Computed values

We ran r²SCAN on antiperovskite TlTi₃N and found that its largest atomic moment is 0.49 μB, its magnetisation is 0.00 T, its size of the spin polarisation at Fermi level is 0.00 % and its lead of parallel spins over the best other order is -14 meV per magnetic atom.
When triclinic MgMn₂P₂O₈ (P-1) is calculated with r2SCAN+U, the largest atomic moment is 4.21 μB, the magnetisation is 0.00 T and the lead of parallel spins over the best other order is -4 meV per magnetic atom.
When monoclinic FeTaSb₇B₇F₆₄ (Pm) is calculated with r2SCAN+rVV10 (remark: the magnetic order is undecided), the largest atomic moment is 3.75 μB, the magnetisation is 0.06 T and the lead of parallel spins over the best other order is -1 meV per magnetic atom.
When monoclinic Cr₂BaO₄ (P2₁/m) is calculated with r2SCAN+rVV10, the largest atomic moment is 2.39 μB, the magnetisation is 0.00 T and the lead of parallel spins over the best other order is -31.4 meV per magnetic atom.
When orthorhombic InFe₂Sc₆ (Immm) is calculated with r²SCAN, the largest atomic moment is 2.23 μB, the magnetisation is 0.08 T, the size of the spin polarisation at Fermi level is 5 % and the lead of parallel spins over the best other order is 12 meV per magnetic atom.
When triclinic Ni₆CuCa₂LiO₁₆ (P1) is calculated with r2SCAN+U (remark: the magnetic order is undecided), the largest atomic moment is 1.02 μB and the magnetisation is 0.04 T.
We ran r²SCAN on tetragonal Nb₆CrO₄ (I4mm) and found that its largest atomic moment is 1.84 μB, its magnetisation is 0.00 T, its size of the spin polarisation at Fermi level is 0.00 % and its lead of parallel spins over the best other order is -83 meV per magnetic atom.
We ran r²SCAN on AlRuO3 (C2/c) and found that its largest atomic moment is 0.86 μB, its magnetisation is 0.00 T and its size of the spin polarisation at Fermi level is 0.00 %.
We ran r2SCAN+U on orthorhombic V₂Co₂O₇ (Fdd2) (remark: the magnetic order is undecided) and found that its largest atomic moment is 2.53 μB, its magnetisation is 0.00 T and its lead of parallel spins over the best other order is 0.0 meV per magnetic atom.
We ran r²SCAN on monoclinic ScFeBi₂O₆ (P2₁) and found that its largest atomic moment is 3.80 μB, its magnetisation is 0.00 T and its lead of parallel spins over the best other order is -51 meV per magnetic atom.
When monoclinic CoYSr₂O₅ (P2₁/c) is calculated with r2SCAN+U, the largest atomic moment is 2.78 μB, the magnetisation is 0.00 T and the lead of parallel spins over the best other order is -3 meV per magnetic atom.
When monoclinic ReCrNa₂O₆ (P2₁/c) is calculated with r2SCAN+U, the largest atomic moment is 2.25 μB, the magnetisation is 0.00 T and the lead of parallel spins over the best other order is -69 meV per magnetic atom.
We ran r2SCAN+U on SrV2O5 (Pmmn) and found that its largest atomic moment is 0.71 μB, its magnetisation is 0.00 T and its lead of parallel spins over the best other order is -16 meV per magnetic atom.
When triclinic RuHf₇Cr₈F₄₈ (P-1) is calculated with r2SCAN+U (remark: the magnetic order is undecided), the largest atomic moment is 3.17 μB, the magnetisation is 0.37 T, the size of the spin polarisation at Fermi level is 100 % and the lead of parallel spins over the best other order is -13 meV per magnetic atom.
When tetragonal Ni₁₄Ca₂B (P4₂/mnm) is calculated with r²SCAN, the largest atomic moment is 0.77 μB, the magnetisation is 0.35 T, the size of the spin polarisation at Fermi level is 60 % and the lead of parallel spins over the best other order is 15 meV per magnetic atom.
We ran r²SCAN on tetragonal Th₃PtH₄O₄ (P4/mmm) (remark: the magnetic order is undecided) and found that its largest atomic moment is 0.12 μB, its magnetisation is 0.07 T and its size of the spin polarisation at Fermi level is 46 %.
We ran r²SCAN on BaMoS3 (P321) and found that its largest atomic moment is 0.51 μB and its magnetisation is 0.00 T.
When Gd6WO12 (R-3) is calculated with HSE06, the largest atomic moment is 6.84 μB, the magnetisation is 0.00 T and the lead of parallel spins over the best other order is -3 meV per magnetic atom.
We ran r2SCAN+U+rVV10 on hexagonal V₂B₃N₂F₇ (P-6c2) (remark: the magnetic order is undecided) and found that its largest atomic moment is 2.30 μB, its magnetisation is 0.00 T and its lead of parallel spins over the best other order is -90 meV per magnetic atom.
We ran r2SCAN+U on monoclinic TcTiO₄ (C2/m) and found that its largest atomic moment is 1.32 μB, its magnetisation is 0.00 T and its lead of parallel spins over the best other order is -196 meV per magnetic atom.
We ran HSE06 on orthorhombic FeCsO₂ (Pnma) and found that its largest atomic moment is 3.71 μB, its magnetisation is 0.00 T and its lead of parallel spins over the best other order is -347 meV per magnetic atom. Measurements on FeCsO2 (Pbca) find an ordered moment of 3.9 μB (for Fe, neutron powder diffraction).
We ran r2SCAN+U+rVV10 on cubic TiNi₂O₄ (Fd-3m) and found that its largest atomic moment is 1.69 μB, its magnetisation is 0.65 T and its lead of parallel spins over the best other order is 1 meV per magnetic atom.
We ran r²SCAN on tetragonal AlInMnS₄ (I-4) and found that its largest atomic moment is 4.22 μB, its magnetisation is 0.00 T and its lead of parallel spins over the best other order is -5 meV per magnetic atom.
When tetragonal RuSr₃O₅ (P4/mbm) is calculated with r²SCAN (remark: the magnetic order is undecided), the largest atomic moment is 1.10 μB, the magnetisation is 0.18 T, the size of the spin polarisation at Fermi level is 100 % and the lead of parallel spins over the best other order is 0.0 meV per magnetic atom.